Calculated properties

| crystal | symmetry | case | theory | remark | result | experiment |
|---|---|---|---|---|---|---|
| AcI2Br | Cmcm | - | HSE06 | - | calculated min. direct gap 3.80 eV; calculated E<sub>g</sub> (with SOC) 3.39 eV; calculated SOC-corrected minimum direct gap 3.59 eV | - |
| C<sub>12</sub>H<sub>12</sub>S<sub>4</sub> | #14 | - | rVV10 | - | volume 10 Å³ per atom | volume 10.66 Å³/atom (296 K, diffraction) |
| cerium tetraboride | #127 | - | LAK | - | formation energy per atom -0.6 eV/atom | - |
| Zn<sub>2</sub>HgCdSe<sub>4</sub> | #111 | - | PBEsol | - | min. optical phonon freq. at Γ (imag. as negative) 30.91 cm-1 | - |
| LaPS | Pnma | +3% uniaxial strain along [100], other dimensions held | r²SCANh | - | calculated band gap 0.9 eV | - |
| RuV<sub>2</sub>C | #166 | - | r2SCAN | - | bandwidth of hyperbolic dispersion 0.00 eV; average interband ε₂ between 800 and 2500 nm 54 | - |
| SnGa<sub>2</sub>Te | #122 | (110) face | r²SCAN+rVV10 | - | surface energy γ 0.6 J m⁻² | - |
| I4/mmm RbAgO(110) on P-1 HfZrO4(001) [baddeleyite (001)] | - | - | r²SCAN+rVV10 | - | work of separation (WoS) 0.74 J m⁻²; shortest film–substrate distance 2.11 angstrom; interface dipole (ID) -3.71 eV | - |
| C<sub>6</sub>H<sub>6</sub>KNaO<sub>7</sub> | #2 | hole transport | HSE06+SOC | - | absolute Seebeck coefficient S(T = 600 K) at doping level N = 1e+18 cm⁻³ 764 μV/K; absolute Seebeck coefficient S(T = 600 K) at doping level N = 1e+19 cm⁻³ 565 μV/K; absolute Seebeck coefficient S(T = 600 K) at doping level N = 1e+20 cm⁻³ 366 μV/K; absolute Seebeck coefficient S(T = 600 K) at doping level N = 1e+21 cm⁻³ 159 μV/K | - |
| Ga<sub>2</sub>Au<sub>5</sub>Sr<sub>2</sub> | #123 | - | r2SCAN | - | N(E<sub>F</sub>) including spin-orbit coupling 0.33 per eV per atom | - |
| Sc2Sn | P63/mmc | - | PBEsol | - | volume 22 Å³ per atom | - |
| B-tantalum pentoxide | #15 | Ru interstitial defect (Ru<sub>i</sub>) | r²SCAN with HSE06 band edges | further charges may be stable | no. of unpaired e⁻ (charge +4) 2; no. of unpaired e⁻ (charge +3) 1; no. of unpaired e⁻ (charge +2) 0.00; no. of unpaired e⁻ (charge +1) 1; no. of unpaired e⁻ (charge 0) 0.00 | - |
| RhFeMn<sub>6</sub> | #123 | (421) face | r2SCAN | - | surface energy γ 2.1 J m⁻² | - |
| TlSe2Cl6 | C2/c | - | r²SCAN+rVV10 | - | V<sub>zz</sub>(Tl) -5.24 ×10²¹ V/m²; η<sub>Q</sub>(Tl) 0.99; V<sub>zz</sub>(Se) -79.9 ×10²¹ V/m²; η<sub>Q</sub>(Se) 0.08 | - |
| silicon monotelluride | #8 | - | r²SCAN+rVV10 | - | effective mass m<sub>n</sub>* for electrons 5° away from the c axis 0.21 m_e; electron mass in a direction 5° away from the perpendicular to the b–c plane 0.67 m_e; effective electron mass in the b direction 1.6 m_e | - |
| Pt<sub>4</sub>RuW<sub>5</sub> | #123 | 99Ru Mössbauer spectrum | r2SCAN | - | Ru isomer shift relative to Ru metal 0.10 mm/s; quadrupole coupling eQV_zz at the Ru site 0.10 mm/s; V<sub>zz</sub>(Ru) 1.30 ×10²¹ V/m²; η<sub>Q</sub>(Ru) 0.00 | - |